Crystal	Space group	experiment	Theory	Remark	Result
Y<sub>3</sub>GaS<sub>6</sub>	Cmc2<sub>1</sub>	-	r2SCAN	-	ion-clamped dielectric constant 5.94; ionic dielectric constant 6.82; real part of the refractive index 2.44; double refraction 0.061; below-gap reflectance 0.175; electronic polarisability 34.0 Å³ per formula unit
Cu<sub>2</sub>HgSiSe<sub>2</sub>S<sub>2</sub>	Fmm2	-	r2SCAN	-	ion-clamped dielectric constant 9.54; ionic dielectric constant 5.35; real part of the refractive index 3.09; double refraction 0.304; below-gap reflectance 0.261; electronic polarisability 29.5 Å³ per formula unit
MgCrN<sub>2</sub>	P6<sub>3</sub>/mmc	-	r²SCAN and HSE06	-	ion-clamped dielectric constant 16.6; ionic dielectric constant 3.46; real part of the refractive index 4.07; double refraction 1.980; below-gap reflectance 0.367; electronic polarisability 6.94 Å³ per formula unit
Na<sub>3</sub>B<sub>7</sub>O<sub>12</sub>	P-1	-	HSE06	-	ion-clamped dielectric constant 2.28; real part of the refractive index 1.51; double refraction 0.038; below-gap reflectance 0.041; electronic polarisability 16.6 Å³ per formula unit
AgScV<sub>2</sub>O<sub>7</sub>	C2	-	HSE06	-	ion-clamped dielectric constant 4.13; real part of the refractive index 2.03; double refraction 0.096; below-gap reflectance 0.116; electronic polarisability 18.3 Å³ per formula unit
K<sub>3</sub>Mo<sub>2</sub>O<sub>7</sub>Br	P6<sub>3</sub>/mmc	-	HSE06	-	ion-clamped dielectric constant 2.80; real part of the refractive index 1.67; double refraction 0.026; below-gap reflectance 0.063; electronic polarisability 21.8 Å³ per formula unit
ZnNi<sub>9</sub>O<sub>10</sub>	P-1	-	HSE06	-	ion-clamped dielectric constant 5.01; real part of the refractive index 2.24; double refraction 0.005; below-gap reflectance 0.146; electronic polarisability 25.2 Å³ per formula unit
La<sub>4</sub>MgTi<sub>3</sub>O<sub>12</sub>	P-1	-	r²SCAN+U and HSE06	-	ion-clamped dielectric constant 4.94; ionic dielectric constant 23.4; real part of the refractive index 2.22; double refraction 0.064; below-gap reflectance 0.144; electronic polarisability 33.7 Å³ per formula unit
Y<sub>6</sub>UO<sub>12</sub>	R-3	-	HSE06	-	ion-clamped dielectric constant 3.88; real part of the refractive index 1.97; double refraction 0.055; below-gap reflectance 0.107; electronic polarisability 31.3 Å³ per formula unit
Yb<sub>2</sub>Be<sub>2</sub>NiSi<sub>2</sub>O<sub>10</sub>	P2<sub>1</sub>/c	-	HSE06	-	ion-clamped dielectric constant 3.37; real part of the refractive index 1.84; double refraction 0.033; below-gap reflectance 0.087; electronic polarisability 18.0 Å³ per formula unit
CuP3O8	C2/m	-	r2SCAN	has imaginary modes	ion-clamped dielectric constant 2.75; real part of the refractive index 1.66; double refraction 0.067; below-gap reflectance 0.061; electronic polarisability 12.9 Å³ per formula unit; max. polar LO freq. 1333 cm⁻¹
VS3	P21/m	-	HSE06	-	ion-clamped dielectric constant 9.45; real part of the refractive index 3.07; double refraction 0.872; below-gap reflectance 0.259; electronic polarisability 12.5 Å³ per formula unit
SiSeS	Ima2	-	r²SCAN and r²SCAN+rVV10	-	ion-clamped dielectric constant 4.32; ionic dielectric constant 1.19; real part of the refractive index 2.08; double refraction 0.388; below-gap reflectance 0.123; electronic polarisability 9.89 Å³ per formula unit
Sr<sub>3</sub>Al<sub>2</sub>HfO<sub>8</sub>	P-3m1	-	r2SCAN	has imaginary modes	ion-clamped dielectric constant 3.43; real part of the refractive index 1.85; double refraction 0.033; below-gap reflectance 0.089; electronic polarisability 20.7 Å³ per formula unit; max. polar LO freq. 993 cm⁻¹
NiPdF6	R-3	-	r²SCAN+U and HSE06	-	ion-clamped dielectric constant 3.38; ionic dielectric constant 1.72; real part of the refractive index 1.84; double refraction 0.055; below-gap reflectance 0.087; electronic polarisability 9.91 Å³ per formula unit
molybdic anhydride	P6<sub>3</sub>/m	MoO3 (Pnma): electronic permittivity = 5.7, refractive index = 2.3	HSE06	-	ion-clamped dielectric constant 3.46; real part of the refractive index 1.86; double refraction 0.175; below-gap reflectance 0.091; electronic polarisability 6.62 Å³ per formula unit
La<sub>3</sub>AgO<sub>6</sub>	P2/m	-	HSE06	-	ion-clamped dielectric constant 4.73; real part of the refractive index 2.17; double refraction 0.352; below-gap reflectance 0.137; electronic polarisability 20.5 Å³ per formula unit
Mg<sub>3</sub>Al<sub>2</sub>Si<sub>3</sub>O<sub>12</sub>	Ia-3d	refractive index = 1.714 (at 589 nm)	HSE06	-	ion-clamped dielectric constant 2.88; real part of the refractive index 1.70; double refraction 0.000; below-gap reflectance 0.067; electronic polarisability 17.3 Å³ per formula unit
Nd3FeO6	Cmc21	-	r²SCAN+U and HSE06	-	ion-clamped dielectric constant 4.02; ionic dielectric constant 10.4; real part of the refractive index 2.01; double refraction 0.040; below-gap reflectance 0.112; electronic polarisability 18.0 Å³ per formula unit
SrCa<sub>5</sub>Te<sub>6</sub>	C2/m	-	r²SCAN and r²SCAN+rVV10	-	ion-clamped dielectric constant 5.84; ionic dielectric constant 5.31; real part of the refractive index 2.42; double refraction 0.001; below-gap reflectance 0.172; electronic polarisability 58.0 Å³ per formula unit
Ag<sub>2</sub>InBS<sub>4</sub>	I-4	-	r2SCAN	-	ion-clamped dielectric constant 6.83; ionic dielectric constant 3.09; real part of the refractive index 2.61; double refraction 0.036; below-gap reflectance 0.199; electronic polarisability 25.5 Å³ per formula unit
B20 RuGe	-	-	HSE06	-	ion-clamped dielectric constant 22.9; real part of the refractive index 4.79; double refraction 0.000; below-gap reflectance 0.428; electronic polarisability 6.00 Å³ per formula unit
Zr<sub>11</sub>VO<sub>24</sub>	Pmm2	-	HSE06	-	ion-clamped dielectric constant 4.85; real part of the refractive index 2.20; double refraction 0.115; below-gap reflectance 0.141; electronic polarisability 54.1 Å³ per formula unit
CuGaF<sub>6</sub>	R-3	-	r²SCAN and HSE06	-	ion-clamped dielectric constant 2.93; ionic dielectric constant 3.69; real part of the refractive index 1.71; double refraction 0.040; below-gap reflectance 0.069; electronic polarisability 8.31 Å³ per formula unit